Calculated properties

r²SCAN+rVV10 with HSE06 band edges run on KErTe₂(0001)/MoSe₂(0001) heterostructure (remark: 4f levels left out) finished: valence offset (film less substrate) = 1.27 eV, conduction offset (film less substrate) = 1.52 eV
PBEsol+DMFT at 600 K with a fixed double counting run on BaCoN (Cmcm, No. 63), double counting: fixed, bands: pbesol, kelvin: 600 finished: magnetic ions' share of the states at the poorer edge of the gap by DMFT, taken as 0 if there is no gap or a wide band sets it = 0.00 %
r2SCAN run on Na₂UB₂O₇ (C2/c, No. 15) finished: field gradient Vzz (B) = 3.08 ×10²¹ V/m², field gradient's asymmetry (B) = 0.29, quadrupole coupling size (B) = 3.02 MHz, highest NQR line (B) = 1.53 MHz
PET-OMat-S (machine-learned potential) run on LaMnCoP2 (I-4m2) (remark: without LO-TO splitting) finished: highest zone-center phonon = 412 cm-1
HSE06 run on Pb2Bi2S5, sheet finished: electron affinity = 5.15 eV
r2SCAN run on Tl2AcMnO6 (P1) finished: electron mass (at 11° from c) = 0.42 m_e, electron mass (at 13° from [1−1−1]) = 0.45 m_e, electron mass (at 20° from the normal to the ac plane) = 0.56 m_e
evGW0@r²SCAN run on cristobalite-like germanium diselenide (I4̄2d, No. 122) finished: calculated smallest direct gap = 3.086 eV [expt.: GeSe2 (P21/c): band gap = 2.74 eV (at an unstated temperature)]
r2SCAN run on Au6Zn8In (R-3) (remark: metallic, and in good metals electrons carry most of the heat) finished: bulk over shear modulus = 4.65, longitudinal sound speed = 3.46 km/s, transverse sound speed = 1.41 km/s, mean sound speed = 1.60 km/s, Debye temperature = 182 K, minimum lattice thermal conductivity = 0.51 W/(m K)
r²SCAN+rVV10 run on FeGeOSe (Pca2₁, No. 29) finished: largest spin moment within a sphere = 3.14 μB, best other order less best altermagnet = -1.1 meV per magnetic atom
r²SCAN+U run on La2ZnMnO6 (R-3) finished: electrons per atom (filled shells, Mn 3d) = 4.8, band centre from the valence band top (filled shells, Mn 3d) = -3.59 eV, electrons per atom (filled shells, O 2p) = 4.9, band centre from the valence band top (filled shells, O 2p) = -2.22 eV
r²SCAN+rVV10 shifted to the HSE06 gap run on CaPa₂S₆ (P3̄1m, No. 162) finished: refractive index at 589 nm (across c) = 2.74, refractive index at 589 nm (along c) = 2.46
HSE06 + spin-orbit coupling run on ordered Cd₀.₇₅Zn₀.₂₅O (Cmmm, No. 65) finished: undoped Seebeck coefficient with scattering by density of states (600 K) = -754 μV/K, undoped Seebeck coefficient with scattering by density of states (900 K) = -492 μV/K
r²SCAN+rVV10 run on amorphous lanthanum silicon aluminum oxynitride (La₀.₅₉Si₀.₃₆Al₀.₀₅O₁.₂₀₁N₀.₃₁₉) (remark: a learned potential made the glass) finished: mean Born charge (Al) = 2.69 e, mean Born charge (La) = 4.03 e, mean Born charge (N) = -2.65 e, mean Born charge (O) = -2.30 e, mean Born charge (Si) = 3.06 e
r2SCAN run on Ba₂CrNbS₆ (C2/m, No. 12) finished: electron effective mass = 0.94 m_e
r2SCAN run on Sr₂ZnNbO₆ (C2/m, No. 12) finished: log moment slope with log volume = 0.37, hydrostatic bulk modulus = 140 GPa
r2SCAN run on ScInS₃ (I4₁/amd, No. 141), (110) facet finished: surface energy = 0.44 J/m2
r²SCAN+rVV10 run on Sr₃Te₂Se (P3̄m1, No. 164), (101̄1) facet, outermost layer a half layer of Se, subsurface Sr finished: surface energy = 0.69 J/m2
LDA run on zirconium disulfide (ZrS₂) (P6₃mc, No. 186) finished: volume = 21.5 Å³/atom
r²SCAN+U run on Mn3ClF5 (Cmmm) (remark: has imaginary modes; without LO-TO splitting) finished: highest zone-center phonon = 455 cm-1
r2SCAN run on Y(TeO₃)Br (Pnma, No. 62) finished: mean Bader basin volume (Y) = 13.0 Å³, mean Bader basin volume (Te) = 20.7 Å³, mean Bader basin volume (Br) = 38.6 Å³, mean Bader basin volume (O) = 16.6 Å³
harmonic phonons (r²SCAN+U, with PBEsol+U's Born charges) run on ZrMoO₄ (I4₁/amd, No. 141) finished: lowest optical phonon at Γ (negative if imaginary) by r2SCAN+U = -63 cm⁻¹, highest phonon at Γ without the LO shift by r2SCAN+U = 687 cm⁻¹, lowest phonon among the waves that double the cell (negative if imaginary) by r2SCAN+U = 79 cm⁻¹, most imaginary phonon (negative, or 0 if there is none) by r2SCAN+U = -63 cm⁻¹, top of the phonon spectrum by r2SCAN+U = 693 cm⁻¹
r2SCAN run on LaCu₀.₃₇₅Al₀.₆₂₅O₃ (R3̄c, No. 167), random alloy finished: mean nearest neighbour distances (Cu–O) = 1.96 Å, mean nearest neighbour distances (Al–O) = 1.91 Å
PBEsol run on SrCaSn, (110) film, about 11 Å thick, with Mg for the outermost Ca finished: calculated smallest direct gap = 0.454 eV
r²SCAN+U run on TlNiSO₄ (P2₁/m, No. 11) finished: distance to the next valence band of its spin = 0.01 eV
r2SCAN run on AgAu₅Si (P4/mmm, No. 123) finished: reflectance (450 nm) = 53 %, reflectance (550 nm) = 74 %, reflectance (633 nm) = 79 %, reflectance (650 nm) = 80 %
r²SCAN+rVV10 run on SrYInCl₆ (P3̄1c, No. 163) finished: field gradient Vzz (In) = 1.01 ×10²¹ V/m², field gradient's asymmetry (In) = 0.00, quadrupole coupling size (In) = 18.8 MHz, highest NQR line (In) = 3.13 MHz, field gradient Vzz (Cl) = -3.57 ×10²¹ V/m², field gradient's asymmetry (Cl) = 0.86
r2SCAN run on tungsten phosphide (WP) (I4₁md, No. 109), (103) facet finished: surface energy = 1.83 J/m2
HSE06 run on Zn₂SnSiAs₄ (I4̄, No. 82), (110) facet, outermost layer ZnSnAs₂, subsurface As, from the bulk band edges finished: surface electron affinity = 3.90 eV
r2SCAN run on Rb₃CuO₂ (P2₁/c, No. 14) finished: rms displacement along one axis at 0 K (Rb) = 0.054 Å, rms displacement along one axis at 0 K (Cu) = 0.050 Å, rms displacement along one axis at 0 K (O) = 0.076 Å
LDA (VWN) run on CaHgGe (P6₃mc, No. 186) finished: density of states within about 0.2 eV of the Fermi level = 0.149 states/eV per atom
Stillinger-Weber (force field) run on Cd₂HgZnSe₃S (Pmm2, No. 25), -2.4% biaxial strain in the (001) plane finished: lowest optical phonon at the zone centre (negative if imaginary) = 62.38 cm⁻¹
r2SCAN run on Lu3B5O12 (Pmna) finished: volume = 9.0 Å³/atom